Simulation summary

compound & space group & system & functional & result & measured \\
\hline
half-Heusler MgAgSb & - & external pressure of 6 GPa & GGA-PBEsol & wavenumber of the lowest-lying optical phonon at the Brillouin zone centre (negative if imaginary) 161.2 cm⁻¹; coefficient of linear expansion at 300 K averaged over the three principal axes 11.02 ppm/°C; mode-averaged Grüneisen parameter at T = 300 K 1.667; C_p(300 K) 72.54 J/(mol K); entropy (298.15 K) 109.50 J/(mol K) & MgAgSb (F-43m) at ambient pressure: linear thermal expansion coefficient = 21 10⁻⁶/K (300 to 693 K, high-temperature powder X-ray diffraction) \\
γ''-NbNi3 & I4/mmm & - & GGA-PBEsol & wavenumber of the lowest-lying optical phonon at the Brillouin zone centre (negative if imaginary) 181.1 cm⁻¹; coefficient of linear expansion at 300 K averaged over the three principal axes 9.006 ppm/°C; linear thermal expansion coefficient perpendicular to the c axis at 300 K 7.841 ppm/°C; linear thermal expansion coefficient parallel to the c axis at 300 K 11.34 ppm/°C; mode-averaged Grüneisen parameter at T = 300 K 1.925; C_p(300 K) 95.28 J/(mol K) & - \\
LaIn3 & Pm-3m & - & GGA-PBEsol & wavenumber of the lowest-lying optical phonon at the Brillouin zone centre (negative if imaginary) 74.11 cm⁻¹; coefficient of linear expansion at 300 K averaged over the three principal axes 16.83 ppm/°C; mode-averaged Grüneisen parameter at T = 300 K 1.877; C_p(300 K) 102.12 J/(mol K); entropy (298.15 K) 187.12 J/(mol K) & - \\
C15 ZrV2 & - & - & GGA-PBEsol & wavenumber of the lowest-lying optical phonon at the Brillouin zone centre (negative if imaginary) 129.8 cm⁻¹; coefficient of linear expansion at 300 K averaged over the three principal axes 12.37 ppm/°C; mode-averaged Grüneisen parameter at T = 300 K 2.161; C_p(300 K) 76.62 J/(mol K); entropy (298.15 K) 107.10 J/(mol K) & - \\
Ga2NP & P-4m2 & - & GGA-PBEsol & wavenumber of the lowest-lying optical phonon at the Brillouin zone centre (negative if imaginary) 126.3 cm⁻¹; coefficient of linear expansion at 300 K averaged over the three principal axes 5.528 ppm/°C; linear thermal expansion coefficient perpendicular to the c axis at 300 K 6.459 ppm/°C; linear thermal expansion coefficient parallel to the c axis at 300 K 3.667 ppm/°C; mode-averaged Grüneisen parameter at T = 300 K 0.885; C_p(300 K) 82.44 J/(mol K) & - \\
AgCuAl2 & P-6m2 & - & PET-OMAD-S (machine-learned potential) & wavenumber of the lowest-lying optical phonon at the Brillouin zone centre (negative if imaginary) 60.87 cm⁻¹; coefficient of linear expansion at 300 K averaged over the three principal axes 21.28 ppm/°C; linear thermal expansion coefficient perpendicular to the c axis at 300 K 47.34 ppm/°C; linear thermal expansion coefficient parallel to the c axis at 300 K -30.85 ppm/°C; mode-averaged Grüneisen parameter at T = 300 K 2.537; C_p(300 K) 97.92 J/(mol K) & - \\
cubic SrF2 & Fm-3m & - & PET-OMAD-S (machine-learned potential) & wavenumber of the lowest-lying optical phonon at the Brillouin zone centre (negative if imaginary) 212.5 cm⁻¹; coefficient of linear expansion at 300 K averaged over the three principal axes 18.93 ppm/°C; mode-averaged Grüneisen parameter at T = 300 K 1.762; C_p(300 K) 70.20 J/(mol K); entropy (298.15 K) 82.89 J/(mol K) & linear thermal expansion coefficient = 18 10⁻⁶/K (fluorite, 300 K), Grüneisen parameter = 1.65 (high-temperature value, thermal expansion), heat capacity = 69.9 J/(mol K) (polycrystal, cast), standard entropy = 19.6 cal/(mol K) (single crystal, 298 K) \\
AlB2-type VB2 & P6/mmm & external pressure of 15 GPa & PET-OMAD-S (machine-learned potential) & wavenumber of the lowest-lying optical phonon at the Brillouin zone centre (negative if imaginary) 510.4 cm⁻¹; coefficient of linear expansion at 300 K averaged over the three principal axes 5.326 ppm/°C; linear thermal expansion coefficient perpendicular to the c axis at 300 K 6.500 ppm/°C; linear thermal expansion coefficient parallel to the c axis at 300 K 2.978 ppm/°C; mode-averaged Grüneisen parameter at T = 300 K 1.525; C_p(300 K) 43.26 J/(mol K) & VB2 (P6/mmm) at ambient pressure: linear thermal expansion coefficient = 7.6 10⁻⁶/K (300 to 1300 K), linear thermal expansion coefficient = 4.7 10⁻⁶/K (in the basal plane, 300 K, high-temperature X-ray powder diffraction); VB2 (hexagonal, P6/mmm) at ambient pressure: heat capacity = 48.6 J/(mol K) \\
NiCu2Al & F-43m & - & GGA-PBEsol & wavenumber of the lowest-lying optical phonon at the Brillouin zone centre (negative if imaginary) 177.3 cm⁻¹; coefficient of linear expansion at 300 K averaged over the three principal axes 13.22 ppm/°C; mode-averaged Grüneisen parameter at T = 300 K 2.056; C_p(300 K) 94.80 J/(mol K); entropy (298.15 K) 120.72 J/(mol K) & - \\
K2Te & Fm-3m & - & PET-OMAD-S (machine-learned potential) & wavenumber of the lowest-lying optical phonon at the Brillouin zone centre (negative if imaginary) 103.2 cm⁻¹; coefficient of linear expansion at 300 K averaged over the three principal axes 24.07 ppm/°C; mode-averaged Grüneisen parameter at T = 300 K 1.048; C_p(300 K) 75.30 J/(mol K); entropy (298.15 K) 145.65 J/(mol K) & - \\
GaAl3Sb4 & P-4m2 & - & PET-OMAD-S (machine-learned potential) & wavenumber of the lowest-lying optical phonon at the Brillouin zone centre (negative if imaginary) 53.56 cm⁻¹; coefficient of linear expansion at 300 K averaged over the three principal axes 3.518 ppm/°C; mode-averaged Grüneisen parameter at T = 300 K 0.383; C_p(300 K) 184.40 J/(mol K); entropy (298.15 K) 275.20 J/(mol K) & - \\
MgCNi3 & Pm-3m & - & GGA-PBEsol & wavenumber of the lowest-lying optical phonon at the Brillouin zone centre (negative if imaginary) 137.5 cm⁻¹; coefficient of linear expansion at 300 K averaged over the three principal axes 8.600 ppm/°C; mode-averaged Grüneisen parameter at T = 300 K 1.508; C_p(300 K) 108.00 J/(mol K); entropy (298.15 K) 132.85 J/(mol K) & - \\
marcasite-type RuAs2 & Pnnm & - & PET-OMAD-S (machine-learned potential) & wavenumber of the lowest-lying optical phonon at the Brillouin zone centre (negative if imaginary) 121.7 cm⁻¹; coefficient of linear expansion at 300 K averaged over the three principal axes 8.183 ppm/°C; mode-averaged Grüneisen parameter at T = 300 K 1.556; C_p(300 K) 69.72 J/(mol K); entropy (298.15 K) 84.51 J/(mol K) & - \\
CrB-type CaSi & Cmcm & - & PET-OMAD-S (machine-learned potential) & wavenumber of the lowest-lying optical phonon at the Brillouin zone centre (negative if imaginary) 162.9 cm⁻¹; coefficient of linear expansion at 300 K averaged over the three principal axes 13.48 ppm/°C; mode-averaged Grüneisen parameter at T = 300 K 1.318; C_p(300 K) 46.36 J/(mol K); entropy (298.15 K) 55.70 J/(mol K) & heat capacity = 46.42 J/(mol K) (orthorhombic, 298.15 K), standard entropy = 45.19 J/(mol K) (orthorhombic, 298.15 K) \\
ZnSnSb2 & I-42d & - & PET-OMAD-S (machine-learned potential) & wavenumber of the lowest-lying optical phonon at the Brillouin zone centre (negative if imaginary) 39.92 cm⁻¹; coefficient of linear expansion at 300 K averaged over the three principal axes 3.595 ppm/°C; mode-averaged Grüneisen parameter at T = 300 K 0.367; C_p(300 K) 96.44 J/(mol K); entropy (298.15 K) 172.20 J/(mol K) & - \\
Al4P3As & R3m & - & PET-OMAD-S (machine-learned potential) & wavenumber of the lowest-lying optical phonon at the Brillouin zone centre (negative if imaginary) 65.01 cm⁻¹; coefficient of linear expansion at 300 K averaged over the three principal axes 3.418 ppm/°C; mode-averaged Grüneisen parameter at T = 300 K 0.487; C_p(300 K) 169.04 J/(mol K); entropy (298.15 K) 183.04 J/(mol K) & - \\
TlYS2 & R-3m & - & PET-OMAD-S (machine-learned potential) & wavenumber of the lowest-lying optical phonon at the Brillouin zone centre (negative if imaginary) 48.36 cm⁻¹; coefficient of linear expansion at 300 K averaged over the three principal axes 22.28 ppm/°C; linear thermal expansion coefficient perpendicular to the c axis at 300 K 7.772 ppm/°C; linear thermal expansion coefficient parallel to the c axis at 300 K 51.28 ppm/°C; mode-averaged Grüneisen parameter at T = 300 K 2.127; C_p(300 K) 98.60 J/(mol K) & - \\
OsO2 & P42/mnm & - & PET-OMAD-S (machine-learned potential) & wavenumber of the lowest-lying optical phonon at the Brillouin zone centre (negative if imaginary) 154.0 cm⁻¹; coefficient of linear expansion at 300 K averaged over the three principal axes 2.385 ppm/°C; mode-averaged Grüneisen parameter at T = 300 K 0.708; C_p(300 K) 54.21 J/(mol K); entropy (298.15 K) 52.65 J/(mol K) & linear thermal expansion coefficient = 2.1 10⁻⁶/K (rutile, in the basal plane, 298 K), heat capacity = 13.646 cal/(mol K) (298 K), standard entropy = 51.88 J/(mol K) (tetragonal, 298 K) \\
YRu2Si2 & I4/mmm & - & PET-OMAD-S (machine-learned potential) & wavenumber of the lowest-lying optical phonon at the Brillouin zone centre (negative if imaginary) 134.4 cm⁻¹; coefficient of linear expansion at 300 K averaged over the three principal axes 7.772 ppm/°C; mode-averaged Grüneisen parameter at T = 300 K 1.519; C_p(300 K) 111.30 J/(mol K); entropy (298.15 K) 133.70 J/(mol K) & - \\
wurtzite InAs & P63mc & - & GGA-PBEsol & wavenumber of the lowest-lying optical phonon at the Brillouin zone centre (negative if imaginary) 36.73 cm⁻¹; coefficient of linear expansion at 300 K averaged over the three principal axes 4.786 ppm/°C; linear thermal expansion coefficient perpendicular to the c axis at 300 K 4.602 ppm/°C; linear thermal expansion coefficient parallel to the c axis at 300 K 5.154 ppm/°C; mode-averaged Grüneisen parameter at T = 300 K 0.568; C_p(300 K) 47.70 J/(mol K) & InAs (F-43m): linear thermal expansion coefficient = 5.3 10⁻⁶/K (298 K), Grüneisen parameter = 0.54 (298 K), heat capacity = 48.4 J/(mol K) (298 K); InAs (sphalerite, F-43m): linear thermal expansion coefficient = 4.7 10⁻⁶/K (300 K); InAs (zincblende, F-43m): linear thermal expansion coefficient = 4.52 10⁻⁶/K (300 K) \\
dolomite CaMgC2O6 & R-3 & at 4 GPa & GGA-PBEsol & wavenumber of the lowest-lying optical phonon at the Brillouin zone centre (negative if imaginary) 140.9 cm⁻¹; coefficient of linear expansion at 300 K averaged over the three principal axes 6.279 ppm/°C; mode-averaged Grüneisen parameter at T = 300 K 0.824; C_p(300 K) 154.4 J/(mol K); entropy (298.15 K) 151.6 J/(mol K) & CaMgC2O6 (R-3) at ambient pressure: Grüneisen parameter = 1.087 (single crystal, 298 K, thermodynamic, with Hill average bulk modulus), standard entropy = 155.2 J/(mol K) (298.15 K, evaluated compilation); CaMgC2O6 (dolomite, R-3) at ambient pressure: heat capacity = 157.53 J/(mol K) (single crystal, 298 K); CaMgC2O6 (dolomite, ordered, R-3) at ambient pressure: linear thermal expansion coefficient = 14 10⁻⁶/K (powder, 298 to 1000 K, high P-T synchrotron X-ray diffraction) \\
TiNi2Al & Fm-3m & - & GGA-PBEsol & wavenumber of the lowest-lying optical phonon at the Brillouin zone centre (negative if imaginary) 117.1 cm⁻¹; coefficient of linear expansion at 300 K averaged over the three principal axes 10.90 ppm/°C; mode-averaged Grüneisen parameter at T = 300 K 1.877; C_p(300 K) 94.92 J/(mol K); entropy (298.15 K) 116.68 J/(mol K) & - \\
γ-MoC & P-6m2 & - & PET-OMAD-S (machine-learned potential) & wavenumber of the lowest-lying optical phonon at the Brillouin zone centre (negative if imaginary) 579.9 cm⁻¹; coefficient of linear expansion at 300 K averaged over the three principal axes 4.550 ppm/°C; linear thermal expansion coefficient perpendicular to the c axis at 300 K 4.340 ppm/°C; linear thermal expansion coefficient parallel to the c axis at 300 K 4.971 ppm/°C; mode-averaged Grüneisen parameter at T = 300 K 1.508; C_p(300 K) 35.70 J/(mol K) & MoC (hexagonal): linear thermal expansion coefficient = 5.76 10⁻⁶/K; MoC (phase not stated): linear thermal expansion coefficient = 5.67 10⁻⁶/K (298 to 1273 K), heat capacity = 30.9 J/(mol K) (298.15 K) \\
Li2AuSn & F-43m & - & PET-OMAD-S (machine-learned potential) & wavenumber of the lowest-lying optical phonon at the Brillouin zone centre (negative if imaginary) 115.7 cm⁻¹; coefficient of linear expansion at 300 K averaged over the three principal axes 21.07 ppm/°C; mode-averaged Grüneisen parameter at T = 300 K 1.759; C_p(300 K) 93.88 J/(mol K); entropy (298.15 K) 135.88 J/(mol K) & - \\